Compound  Space group  Case  experiment  Functional  Remark  Result
FrK3Cl4  Cmmm, No. 65  -  -  HISS+SOC  -  calculated band-gap energy 6.47 eV
Zr6Pd5Pt  P-1, No. 2  -  -  r²SCAN  -  average Zr Bader charge 1.49 e; average Pd Bader charge -1.42 e; average Pt Bader charge -1.86 e
YbBi2O4Cl  P4/mmm, No. 123  -  -  r²SCAN  -  hull distance 0.0 meV per atom; atomisation energy per atom 4.51 eV atom⁻¹; mass density 8.71 g/cm3; ΔHf (incl. SOC) -2.005 eV atom⁻¹
Nb5W4Al  P4/mmm  -  -  r²SCAN  metallic, and in good metals electrons carry most of the heat  ratio of bulk modulus to shear modulus 2.76; longitudinal sound velocity vL 5.17 km s⁻¹; sound velocity vT (shear mode) 2.56 km s⁻¹; mean sound speed 2.87 km s⁻¹; Debye temperature 333 K; minimum lattice thermal conductivity κ_min 0.87 W/m·K
ScZr2ZnO  P4/mmm  -  -  r²SCAN  -  incompressibility 131 GPa
Sc2SeS2  Pm, No. 6  -  -  PET-MAD-S 1.6+D3(BJ) (machine-learned potential)  -  incompressibility 50 GPa
HgInPSe  R3m, No. 160  -  -  r2SCAN+SOC  -  heat of formation -0.35 eV atom⁻¹
CsLiHgSe2  Cmme  In substituting for Hg, 1 in 6  -  PBEsol  -  calculated widest gap in the density of states around EF 1.450 eV; calculated energy gap between occupied and unoccupied states 0.000 eV
CsNbF6  R-3, No. 148  -  -  r²SCAN  -  DOS effective mass md* of the conduction band 31 mₑ; conduction-band effective DOS at 300 K 4.2e+21 cm⁻³; E_CB2 − E_CB1 0.00 eV; valence-band hole effective mass 33 mₑ; valence band DOS mass 45 mₑ; effective density of states in the valence band at 300 K 7.7e+21 cm⁻³
wurtz-stannite Li2CdSiS4(010) surface  -  outermost layer Li2S2, subsurface S, from the bulk band edges  -  r²SCAN  -  E_vac − E_VBM 6.19 eV
KTiCl4  C2/c, No. 15  -  -  r2SCAN+U+rVV10  -  effective density of states in the valence band at 300 K 1.3e+20 cm⁻³; E(VB) − E(VB−1) in the spin channel of the valence-band maximum 0.00 eV; absolute energy difference between the majority- and minority-spin VBMs 1.73 eV
Y4SbAsSe2  P2/m, No. 10  Sb-121 Moessbauer spectrometry  -  r2SCAN+rVV10  -  Sb isomer shift relative to InSb 1.69 mm/s; eQV_zz(Sb) -0.69 mm/s; Sb-site Vzz 1.58 ×10²¹ V/m²; Sb quadrupolar asymmetry parameter ηQ 0.02
La3Mg7Tl4(201) surface  C2/m, No. 12  -  -  r²SCAN  -  electron work function 3.07 eV
MnAsO2  P-1, No. 2  -  -  r2SCAN+U  -  average Bader volume of Mn 8.1 Å3; average Bader volume of As 18.1 Å3; average Bader volume of O 11.9 Å3
K2Tl2Se2S  C2/m, No. 12  -  -  r2SCAN+rVV10  -  electron effective mass m* 0.23 mₑ
La3Ni2Au4  C2/m  -  -  r²SCAN  -  average La Bader charge 1.61 e; average Ni Bader charge -0.41 e; average Au Bader charge -1.00 e
Be2C  Fm-3m  -  -  r2SCAN+rVV10  -  C33 607 GPa; C44 213 GPa; C66 213 GPa
IrCu7  Fm-3m, No. 225  Cu-site Ni (Ni_Cu) (next to 10 Cu and 2 Ir), 1 of 28 replaced  -  HSE06  -  average DOS within approximately ±0.4 eV of the Fermi level 0.344 states/eV per atom
Ca2Zr7O16  R-3, No. 148  at T = 300 K  -  r²SCAN  -  wavenumber below which modes carry 50% of the heat in a polycrystal with 100 nm grains 89 cm-1; wavenumber below which modes carry 90% of the heat in a polycrystal with 100 nm grains 214 cm-1
Gd4PdGa12  Im-3m  -  -  r²SCAN  -  net magnetic moment μ 0.00 μB per atom
a-SiYON (25.8 at.% Si, 11.6 at.% Y, 50.1 at.% O and 12.5 at.% N)  -  -  -  r2SCAN+rVV10  a learned potential made the glass  mean Born charge of N -2.26 e; mean Born charge of O -1.94 e; mean Born charge of Si 3.23 e; mean Born charge of Y 3.68 e
Mo2N  Pmmn  -  Mo2N (I41/amd): volume = 11.76 Å³/atom (diffraction)  LDA  -  mean atomic volume 11.6 Å^3/atom
BaNi(SO4)2  C2/m  -  -  r2SCAN+U and HSE06  -  frequency of the highest polar LO mode 1291 cm-1
half-Heusler TiPdSn  -  negative charge carriers (e⁻)  -  HSE06+SOC  -  S (300 K, doping 1e+18 cm⁻³) -571 μV K⁻¹; S (300 K, doping 1e+19 cm⁻³) -373 μV K⁻¹; S (300 K, doping 1e+20 cm⁻³) -185 μV K⁻¹; S (300 K, doping 1e+21 cm⁻³) -55 μV K⁻¹